DFT results

Crystal & Symmetry & Functional & Result & lab value \\
\hline
zinc monosulfide (ZnS) & No. 156 & r²SCAN & elastic shear modulus 35.7 GPa; E-modulus 92.9 GPa; Poisson ratio 0.30; theoretical density 4.13 g/cm^3; bulk modulus 78.5 GPa; A$_U$ 0.24 & ZnS (F-43m): Young's modulus = 73.8 GPa (multispectral grade, hot isostatically pressed), Poisson's ratio = 0.32 (295 K, Voigt-Reuss-Hill average of measured elastic constants); ZnS (cubic, F-43m): shear modulus = 31.5 GPa; ZnS (hexagonal, P63mc): density = 3980 kg/m³ (298 K); ZnS (sphalerite, F-43m): bulk modulus = 77.1 GPa (298 K, adiabatic) \\
hafnium zirconium boride (HfZr$_2$B$_6$) & No. 191 & r²SCAN & elastic shear modulus 243 GPa; E-modulus 549 GPa; Poisson ratio 0.13; theoretical density 7.74 g/cm^3; bulk modulus 247 GPa; A$_U$ 0.15 & - \\
Bi2MgFeO6 & R3 & r2SCAN+U & elastic shear modulus 59.7 GPa; E-modulus 153 GPa; Poisson ratio 0.28; theoretical density 7.85 g/cm^3; bulk modulus 112 GPa; A$_U$ 0.24 & - \\
CuSbAs$_2$ & No. 31 & r²SCAN & elastic shear modulus 32 GPa; E-modulus 83 GPa & - \\
intermetallic Sc$_2$Ir$_3$Ga & No. 164 & r²SCAN & elastic shear modulus 98.4 GPa; E-modulus 254 GPa; Poisson ratio 0.29; theoretical density 13.1 g/cm^3; bulk modulus 200 GPa; A$_U$ 0.03 & - \\
thulium telluride (Tm$_2$Te$_5$) & No. 63 & r2SCAN+rVV10 & elastic shear modulus 26.2 GPa; E-modulus 67.4 GPa; Poisson ratio 0.29; theoretical density 8.06 g/cm^3; bulk modulus 49.4 GPa; A$_U$ 1.4 & - \\
intermetallic Ta$_4$Nb$_3$Au & No. 47 & r²SCAN & elastic shear modulus 64.1 GPa; E-modulus 174 GPa; Poisson ratio 0.35; theoretical density 14 g/cm^3; bulk modulus 197 GPa; A$_U$ 0.05 & - \\
intermetallic CaPd$_4$GaSn$_2$ & No. 166 & r²SCAN & elastic shear modulus 25.2 GPa; E-modulus 68.0 GPa; Poisson ratio 0.35; theoretical density 8.46 g/cm^3; bulk modulus 60.2 GPa; A$_U$ 1.0 & - \\
intermetallic Ba$_2$Mg$_5$Ag$_4$ & No. 69 & r²SCAN & elastic shear modulus 10.9 GPa; E-modulus 29.8 GPa; Poisson ratio 0.36; theoretical density 4.69 g/cm^3; bulk modulus 33.8 GPa; A$_U$ 4.3 & - \\
intermetallic ZrPd$_9$Sn$_2$ & No. 123 & r²SCAN & elastic shear modulus 69.9 GPa; E-modulus 185 GPa; Poisson ratio 0.32; theoretical density 11.1 g/cm^3; bulk modulus 172 GPa; A$_U$ 0.26 & - \\
YSb2O4Cl & P4212 & r²SCAN & elastic shear modulus 33 GPa; E-modulus 83 GPa & - \\
barium molybdenum oxide (Ba$_3$Mo$_2$O$_7$) & No. 139 & r²SCAN & elastic shear modulus 67 GPa; E-modulus 172 GPa & - \\